Computed values

Within r²SCAN, tetragonal YScCu2 (P4/mmm, no. 123) is found to have a compression modulus of 84 GPa.
Within r²SCAN, BaCa2ZnO4 (Cmcm) is found to have an elastic tensor component C11 of 201 GPa, an elastic tensor component C12 of 66.3 GPa, an elastic tensor component C13 of 55.6 GPa, an elastic tensor component C22 of 204 GPa, an elastic tensor component C23 of 55.8 GPa and an elastic tensor component C33 of 179 GPa.
A chlorine dopant on a sulfur site (Cl_{S}) in trigonal RhSF (P3m1, no. 156) (under the most favorable growth conditions for the defect) was studied in r2SCAN+rVV10 with HSE06 band edges, where its defect formation energy with E_F halfway between the VBM and CBM equals 1.01 eV.
Within r²SCAN, tetragonal Pt2Cu3Au (P4/mmm, no. 123) is found to have an elastic tensor component C11 of 287 GPa, an elastic tensor component C12 of 137 GPa, an elastic tensor component C13 of 175 GPa, an elastic tensor component C33 of 205 GPa, an elastic tensor component C44 of 88.2 GPa and an elastic tensor component C66 of 56.5 GPa.
Within HSE06, monoclinic ZrSeS (P2_1/m, no. 11) is found to have a calculated lowest direct bandgap of 1.50 eV and a calculated band gap including spin-orbit coupling of 1.21 eV. As measured, ZrSeS (alloy, P-3m1) has a band gap of 1.32 eV (optical absorption).
Zr3Ir on amorphous ZrO2 was studied in r2SCAN with HSE06 band edges (remark: a learned potential made the glass; doubtful), where its p-type SBH equals 4.23 eV.
Within derived from AMSET without the carriers' screening of phonons (r2SCAN's bands fitted to HSE06's, with spin-orbit coupling), and from the phonons' Boltzmann equation (r2SCAN+rVV10), tetragonal AgIn2PSe2 (I-4m2, no. 119) is found to have a maximum n-type thermoelectric figure of merit at 600 K (κ_L scaled from 300 K) of 0.55.
monoclinic Tl2CuAsO4 (P2_1, no. 4) was studied in r²SCAN, where its electron effective mass along an axis tilted 7 degrees from [10−1] equals 0.47 m0, its electron effective mass along [010] equals 0.73 m0 and its electron effective mass along an axis tilted 25 degrees from [101] equals 1.5 m0.
orthorhombic Ta6NbIr (Cmmm, no. 65) was studied in r²SCAN, where its bare plasma frequency ω_pl equals 5.51 eV, its Fermi-surface rms average of v_F equals 4.67 ×10⁵ m/s, its figure of merit ρ_0λ equals 8.57 ×10⁻¹⁶ Ω m², its minimum plasma frequency equals 4.89 eV, its maximum Drude plasma frequency equals 6.33 eV and its ρ_0λ along the best axis equals 6.73 ×10⁻¹⁶ Ω m².
Within r²SCAN, Au4Sn3Bi (Cmmm) is found to have a lightness in the CIE L*a*b* color space of 92, a redness (a*) of -1, a CIE 1976 b* coordinate of -3 and a C*_ab of 3.
epsilon1-copper germanide (Pmmn, no. 59) (-1.5% axial strain in the [001] direction) was studied in HSE06, where its volume per atom equals 12.7 Å³/atom.
Within r2SCAN+U, LuTiO3 perovskite (T = 600 K) is found to have a phononic part of the thermal conductivity of 2.5 W/(m K), a phonon thermal conductivity of the isotopically pure crystal of 2.5 W/(m K), a κ_ph with boundary scattering for 100 nm grains of 2.1 W/(m K), a phonon thermal diffusivity D_ph of 0.72 mm²/s, a volumetric heat capacity at constant volume of 3.44 MJ/(m³ K) and an anharmonic linewidth/frequency (heat-capacity-weighted, %) of 5.5.